DFT results

Q: What does r2SCAN give for Y3Cu (Pnma)?
A: The volume per atom is 27.6 Å³ per atom.

Task: estimate the r²SCAN0 result for MnGa7Rh8F48 (P-1).
Answer: volume per atom 11.6 Å³ per atom

Q: What does r2SCAN give for SrPt (P6_3/mmc)?
A: The volume per atom is 27.5 Å³ per atom.

Task: estimate the SCAN+rVV10 result for CdTe (I4/mmm).
Answer: volume per atom 31.7 Å³ per atom
In experiments on CdTe (F-43m), the volume is 34.01 Å³/atom (diffraction).

Q: What does r²SCAN+rVV10 give for Cs2AgCuCl4 (Fddd)?
A: The volume per atom is 29.8 Å³ per atom.

Q: What does r2SCAN give for PrNdCu2O2S2 (P4mm)?
A: The volume per atom is 16.5 Å³ per atom.

Task: estimate the r²SCAN+rVV10 result for Rb2SrGeBr6 (P2_1/c).
Answer: volume per atom 34.8 Å³ per atom

Q: What does HSE06 give for MgMoF6 (P-31c) ((0001) biaxial strain, ε = -0.8%)?
A: The volume per atom is 13.1 Å³ per atom.

Task: estimate the PBEsol result for LaPdGa (P-6m2).
Answer: volume per atom 22.0 Å³ per atom

Task: estimate the r2SCAN result for BaLa2In2O7 (P42/mnm).
Answer: volume per atom 15.3 Å³ per atom
When it is measured, the volume is 15.18 Å³/atom (diffraction).

Q: What does r2SCAN give for Zr4N3 (R3m) (+1.6% biaxial strain in the (0001) plane)?
A: The volume per atom is 14.2 Å³ per atom.

Q: What does PBEsol give for KCuSe (P6_3/mmc)?
A: The volume per atom is 23.5 Å³ per atom.
Experiment gives it a volume of 24.06 Å³/atom (diffraction).

Task: estimate the r²SCAN+D3(BJ)-ATM result for Ga5As4Sb (I-4m2).
Answer: volume per atom 23.6 Å³ per atom

Q: What does r2SCAN give for TiPt2Al4 (R-3m)?
A: The volume per atom is 15.7 Å³ per atom.

Task: estimate the r2SCAN result for Na2Sr7Al6F34 (C2/m).
Answer: volume per atom 12.6 Å³ per atom
As measured, it has a volume of 12.63 Å³/atom (diffraction).

Task: estimate the PBEsol result for MoCu3S4 (Imm2).
Answer: volume per atom 18.5 Å³ per atom

Task: estimate the r2SCAN result for KCuPO4 (P2_1).
Answer: volume per atom 14.1 Å³ per atom
As measured, it has a volume of 14.19 Å³/atom (diffraction).

Q: What does optB88-vdW give for pyrite-type SiN2?
A: The volume per atom is 7.6 Å³ per atom.

Task: estimate the r²SCAN+rVV10 result for SrHBr (P4/nmm).
Answer: volume per atom 21.3 Å³ per atom
When it is measured, the volume is 21.99 Å³/atom (diffraction).

Task: estimate the r2SCAN result for SrLaRu2O6 (Pmn21).
Answer: volume per atom 12.3 Å³ per atom

Task: estimate the r2SCAN result for CsClO4 (P4/n).
Answer: volume per atom 18.2 Å³ per atom
Experiment gives CsClO4 (F-43m) a volume of 21.01 Å³/atom (diffraction).

Task: estimate the PBEsol result for MnPt2Li (Fm-3m) (remark: not the ground state).
Answer: volume per atom 13.4 Å³ per atom

Task: estimate the r2SCAN result for Ti4SnSbN2 (P-6m2).
Answer: volume per atom 14.5 Å³ per atom

Q: What does r2SCAN give for Fr3CsCuBr3 (Amm2)?
A: The volume per atom is 51.5 Å³ per atom.